First-principles data

Ca3Au7Ge4 (Imm2) was studied in r2SCAN, where its elastic constant (C44) equals 34.1 GPa, its elastic constant (C55) equals 31.4 GPa and its elastic constant (C66) equals 19.9 GPa.
Hg3Mg2SeTe4 (R3m, #160) was studied in r2SCAN, where its volume equals 33.6 Å³ per atom.
Ga3AuNa (I4mm, #107) was studied in r2SCAN, where its field gradient Vzz (Na) equals 0.71 ×10²¹ V/m², its field gradient's asymmetry (Na) equals 0.00, its quadrupole coupling size (Na) equals 1.80 MHz and its highest NQR line (Na) equals 0.898 MHz.
Within r2SCAN+rVV10, the (110) surface of NbTe3I (C2/c) is found to have a surface energy of 0.17 J/m².
Sc5Ir6Ga (Immm) was studied in r2SCAN, where its volume equals 16.0 Å³ per atom.
C3H3MnNaO6 (P213) was studied in r2SCAN+U+rVV10, where its log moment slope with log volume equals 0.01 and its hydrostatic bulk modulus equals 15.9 GPa.
Within r2SCAN, ErTiGe (P4/nmm) is found to have an elastic constant (C11) of 153 GPa, an elastic constant (C12) of 86.0 GPa, an elastic constant (C13) of 49.8 GPa, an elastic constant (C33) of 189 GPa, an elastic constant (C44) of 62.4 GPa and an elastic constant (C66) of 101 GPa.
1T-titanium ditelluride (P-3m1, #164) was studied in r2SCAN+rVV10, where its absorption of a small sphere in water (400 to 700 nm) equals 14 μm²/μm³ and its absorption of a small sphere in water (700 to 1350 nm) equals 6.5 μm²/μm³.
Within r2SCAN, RuSmSi (P4/nmm, #129) is found to have a mean Bader basin volume (Sm) of 21.2 Å³, a mean Bader basin volume (Ru) of 18.6 Å³ and a mean Bader basin volume (Si) of 20.1 Å³.
FeCuAsO6 (C2/c, #15) (absolute temperature 300 K) was studied in r2SCAN+U, where its median speed (heat carriers along the worst direction) equals 2.0 km/s and its median lifetime (heat carriers along the worst direction) equals 10 ps.
MnNiNaTe3 (P21/m, #11) was studied in r2SCAN, where its mean Bader charge (Na) equals 0.86 e, its mean Bader charge (Ni) equals 0.12 e, its mean Bader charge (Mn) equals 0.95 e and its mean Bader charge (Te) equals -0.64 e.
Within r2SCAN, InSeO3F (P-1, #2) (absolute temperature 300 K) is found to have a frequency below which heat is carried in 100 nm grains (50%) of 58 cm-1 and a frequency below which heat is carried in 100 nm grains (90%) of 203 cm-1.
Within r2SCAN, Rh3Ru2FeTiMgB2 (P2/m, #10) is found to have a bulk modulus of 219 GPa.
In the lab, K2TeO4 (Pnma) shows a volume of 18.52 Å³/atom (diffraction). potassium tellurate (P21/c, #14) was studied in r2SCAN+rVV10, where its volume equals 16.4 Å³ per atom.
Within LC-ωPBE, MgHg5Se4Te2 (P3m1) (-1% biaxial strain in the (0001) plane) is found to have a calculated band gap of 4.13 eV.
rozenite (FeSO4·4H2O) was studied in r2SCAN+U+rVV10, where its shear modulus equals 14 GPa and its Young's modulus equals 39 GPa.
a HoAs (100)/LaPd3 (100) junction was studied in r2SCAN+rVV10, where its work of separation equals 2.69 J/m², its shortest distance across equals 2.77 Å and its contact potential equals -0.71 eV.
Experimentally, IrSb3 (Im-3) has a Debye temperature of 303 K (skutterudite). Within r2SCAN0, iridium triantimonide (Im-3, #204) is found to have a Debye temperature of 329 K.
Within r2SCAN, Al2Ni3Y (P6/mmm, #191) is found to have a colour CIELAB (L*) of 73, a colour CIELAB (a*) of 10, a colour CIELAB (b*) of 3 and a colour CIELAB (C*) of 10.
Pt3OsY2Si4 (P-4m2, #115) (biaxial ε∥ = +1.2%, (001) plane) was studied in r2SCAN, where its density of states within about 0.2 eV of the Fermi level equals 0.282 states/eV per atom, its energy relative to the unstrained cell equals 4.090 meV/atom and its mean in-plane stress, positive in tension equals 3.201 GPa.
the PtGe2/InAlAs2 (110) contact was studied in r2SCAN, where its interface energy equals 0.55 J/m².
HfAs2 (Pnma) was studied in HSE06, where its calculated band gap equals 0.00 eV.
ZnFeTiP3O12 (R3c, #161) (absolute temperature 300 K) was studied in r2SCAN+U, where its frequency below which heat is carried (50%) equals 59 cm-1 and its frequency below which heat is carried (90%) equals 242 cm-1.
Within r2SCAN, CdSbO2I (P21/m, #11) is found to have an energy above hull of 15 meV/atom, a cohesive energy of 3.28 eV/atom, a density of 6.20 g/cm³ and a formation energy with spin-orbit coupling of -1.159 eV/atom.